DFT results

PET-MAD-S 1.6 (machine-learned potential) run on Ti3Zr3Ge2As in P-62m finished: frequency of the lowest Γ-point optical mode (negative values denote imaginary frequencies) = 117.2 1/cm
r2SCAN+rVV10 run on C16H9MnO6 in P-1 finished: volume per atom = 10.6 Å³ per atom
r²SCAN run on NpLiNaO4 in Imma finished: magnetic moment = 0.00 μB/atom
HSE run on Li2RaGeSe4 in I-42m, -2.4% uniaxial strain along [100], other dimensions held finished: average electron effective mass = 0.39 m_e
r²SCAN run on AlNi5P in P4/mmm finished: principal component of the electric field gradient at the aluminum site = -0.38 ×10²¹ V/m², asymmetry parameter η of the Al EFG tensor = 0.00, magnitude of the Al quadrupole coupling constant = 1.34 MHz, Al NQR frequency ν_NQR (highest line) = 0.402 MHz, principal component of the electric field gradient at the phosphorus site = 1.70 ×10²¹ V/m², asymmetry parameter η of the P EFG tensor = 0.00
r2SCAN+rVV10 run on IrNaK2Br6 in R-3 finished: VB1–VB2 splitting = 0.06 eV
MACE-MPA-0 (machine-learned potential) run on PdCaO3 in C2/m finished: frequency of the lowest Γ-point optical mode (negative values denote imaginary frequencies) = -106.7 1/cm
r2SCAN+rVV10 run on AuLaSrTe2Se in Cmcm (remark: without LO-TO splitting) finished: maximum zone-center phonon frequency (no LO-TO splitting) = 155 1/cm
MGGAC run on SnAt2, 2D sheet, two layers, parallel, At over At finished: calculated Eg = 2.00 eV
DD-RSH-CAM run on theta-aluminum oxide, Mg substituting for Al, site 4i at 0.34 0 0.18 (remark: further charges may be stable) finished: zero-phonon transition energy for electron capture by the q = 0 defect = 6.37 eV, Franck–Condon relaxation energy on electron trapping by the 0 charge state = 1.69 eV, mean phonon energy ħω for electron capture at q = 0 = 74 meV, lower bound on the HR factor for electron capture at charge 0 = 22.7, classical nonradiative multiphonon (NMP) barrier for electron capture in charge state 0 = 3.25 eV, peak emission energy Eem for electron capture at charge 0 (if radiative) = 4.69 eV
r2SCAN+rVV10 run on Sn2NpTl3S6 in C2/m finished: principal component of the electric field gradient at the tin site = -0.63 ×10²¹ V/m², asymmetry parameter η of the Sn EFG tensor = 0.61
r²SCAN run on Eu2Cu6P5 in I4/mmm finished: volume per atom = 15.3 Å³ per atom [experiment: volume 15.72 Å³/atom (293 K, diffraction)]